Simulation summary

Calculations on tetragonal K2CaCdSb2 (P-4m2, #115) with r2SCAN+rVV10 yield an atomic volume of 34 A^3/atom.
Calculations on monoclinic CuNb2Te4 (Pm, #6) with r2SCAN meta-GGA yield an atomic volume of 25 A^3/atom.
Calculations on cubic Mg2Ge with HSE06 hybrid DFT yield an atomic volume of 22 A^3/atom.
Calculations on tetragonal Sr8GaRh3O16 (I-42m, #121) with r2SCAN meta-GGA yield an atomic volume of 14 A^3/atom.
With r2SCAN+U, we obtain for brownmillerite-type Ca2MnGaO5 (Pnma, #62) an atomic volume of 12 A^3/atom.
With GFN1-xTB (tight binding), we obtain for GaAl4P5 (I-4m2) an atomic volume of 22 A^3/atom.
With r2SCAN+U, we obtain for CsZn2PuBr8 (R-3) an atomic volume of 34 A^3/atom.
Calculations on nickeline (NiAs) (P6_3/mmc, #194) with r2SCAN meta-GGA yield an atomic volume of 14 A^3/atom. When it is measured, the volume is 14.07 Å³/atom (diffraction).
Calculations on Li12Al3Si4 (I-43d) with r2SCAN meta-GGA yield an atomic volume of 15 A^3/atom. In the lab, it shows a volume of 15.76 Å³/atom (diffraction).
Calculations on delafossite AgScO2 with HSE06 hybrid DFT yield an atomic volume of 14 A^3/atom.
Calculations on rhombohedral Na2LiPuCl6 (R3, #146) with r2SCAN+U yield an atomic volume of 25 A^3/atom.
With HSE03, we obtain for tetragonal LaPt4 (I4/mmm, #139) an atomic volume of 19 A^3/atom.